Comparing methods with experiment: band gap

### B2 PdCu
| source | value | notes |
|---|---|---|
| r²SCAN+SOC | 0.00 eV | calculated |
| GW (G0W0 from PBEsol) | 0.00 eV | calculated |
| DFT-HSE06 | 0.00 eV | calculated |
| DFT-PBEsol | 0.00 eV | calculated |
| vdW-DF3-opt2 | 0.00 eV | calculated |
| DFT-PBE | 0.00 eV | calculated |
| DFT (LDA) | 0.00 eV | calculated |
| rev-vdW-DF2 | 0.00 eV | calculated |
| expt. | 0 eV | metallic, no gap |

### A15 V3Sn
| source | value | notes |
|---|---|---|
| DFT-PBE | 0.00 eV | calculated |
| OFR2 | 0.00 eV | calculated |
| r²SCAN0 | 0.57 eV | calculated |
| DFT-r2SCAN | 0.00 eV | calculated |
| DFT-HSE06 | 0.00 eV | calculated |
| DFT-PBEsol | 0.00 eV | calculated |
| PBE0 | 0.69 eV | calculated |
| DFT (LDA) | 0.00 eV | calculated |
| expt. | 0 eV | a metal, no gap |

### mixed-valence perovskite CsAuBr3
| source | value | notes |
|---|---|---|
| PBEsol+D3 | 0.60 eV | calculated |
| DFT-PBEsol | 0.36 eV | calculated |
| DFT-r2SCAN | 0.67 eV | calculated |
| DFT-PBE | 0.75 eV | calculated |
| PBE0 | 2.22 eV | calculated |
| DFT (LDA) | 0.06 eV | calculated |
| r²SCAN with its own U and V, on the r²SCAN+rVV10 structure | 0.13 eV | calculated |
| revPBE | 0.60 eV | calculated |
| expt. | 1.6 eV | optical gap, distorted perovskite, optical reflectivity |

### cubic spinel ZnIn2S4
| source | value | notes |
|---|---|---|
| DFT-r2SCAN | 1.87 eV | calculated |
| DFT-PBEsol | 1.27 eV | calculated |
| SCAN | 1.60 eV | calculated |
| DFT-HSE06 | 2.39 eV | calculated |
| DFT (LDA) | 1.06 eV | calculated |
| rSCAN | 1.69 eV | calculated |
| GW (G0W0 from r²SCAN) | 2.57 eV | calculated |
| DFT-PBE | 1.11 eV | calculated |
| expt. | 2.0 eV | powder, UV-vis absorption edge |
| expt. | 2.4 eV | spinel, 80 K, photoluminescence and resonant Raman |